r²SCAN gives tetragonal Ga3InZn (space group I4mm) a formation energy per atom of 0.05 eV per atom.
r²SCAN predicts that hexagonal GaPrPt4 (space group P-6m2) has a formation energy per atom of -0.85 eV per atom.
rMS-RPBEl predicts that tetragonal Hg3Se4Sn (space group I-42m) (remark: doubtful: it includes the strain energy of another functional's geometry) has a formation energy per atom of -0.13 eV per atom.
optB86b-vdW predicts that V2MoSi2 (space group P4/mbm) has a formation energy per atom of -0.41 eV per atom.
r²SCAN predicts that GeNb2O5 (space group P-1) has a formation energy per atom of -2.24 eV per atom.
r²SCAN gives orthorhombic Al2GeMgN4 (space group Pmn2_1) a formation energy per atom of -1.18 eV per atom.
r2SCANh predicts that orthorhombic N2OSi2 (space group Cmc2_1) has a formation energy per atom of -1.86 eV per atom. As measured, N2OSi2 (Cmc21) has a formation enthalpy of -888 kJ/mol (powder, 298.15 K, Knudsen-cell mass spectrometry).
r²SCAN gives tetragonal Hf4TiZn3 (space group P4/mmm) a formation energy per atom of -0.17 eV per atom.
r2SCAN+SOC predicts that rhombohedral HfNaS2 (space group R-3m) has a formation energy per atom of -1.69 eV per atom.
MS-B86bl predicts that CaMgLuWO6 (space group Cm) (remark: doubtful: the cell isn't fully relaxed) has a formation energy per atom of -2.51 eV per atom.
r2SCAN+rVV10 gives YBiO2Br2 (space group P4mm) a formation energy per atom of -2.28 eV per atom.
r2SCAN+rVV10 predicts that hexagonal CaLi2O2 (space group P6_3/mmc) has a formation energy per atom of -2.33 eV per atom.
PET-MAD-S 1.6 (machine-learned potential) gives tetragonal N3Rb (space group P4/mmm) a formation energy per atom of -0.22 eV per atom. Measurements on N3Rb (I4/mcm) find a formation enthalpy of -0.29 kJ/mol, or -0.000751 eV/atom.
r2SCAN+rVV10 gives orthorhombic GePtS (space group Pca2_1) a formation energy per atom of -0.69 eV per atom.
vdW-DF-cx gives orthorhombic AsGa5N3P (space group Imm2) (remark: doubtful: it includes the strain energy of another functional's geometry) a formation energy per atom of -0.36 eV per atom.
r²SCAN predicts that Sc5Au4In (space group P4/mmm) has a formation energy per atom of -0.79 eV per atom.
RPA@r2SCAN predicts that trigonal CInNSi (space group P3m1) has a formation energy per atom of -0.15 eV per atom.
r²SCAN predicts that rhombohedral GeMg3Rh3 (space group R-3m) has a formation energy per atom of -0.57 eV per atom.
r²SCAN gives monoclinic AcLaS4Tl2 (space group P2/m) a formation energy per atom of -1.76 eV per atom.
r2SCAN+rVV10 predicts that hexagonal AlLa3MgTe7 (space group P6_3) has a formation energy per atom of -1.47 eV per atom.
HSE06+D3 gives tetragonal BiClO2Sn (space group I4mm) a formation energy per atom of -1.32 eV per atom.
GGA-PBEsol predicts that tetragonal AlCaSr2 (space group P4/mmm) has a formation energy per atom of -0.05 eV per atom.
WC predicts that monoclinic As4Ca2Ga2Sr (space group C2/m) (remark: doubtful: it includes the strain energy of another functional's geometry) has a formation energy per atom of -0.86 eV per atom.
r2SCAN+SOC predicts that Ti3SnN (space group Cmcm) (remark: doubtful: it includes the strain energy of another functional's geometry) has a formation energy per atom of -1.09 eV per atom.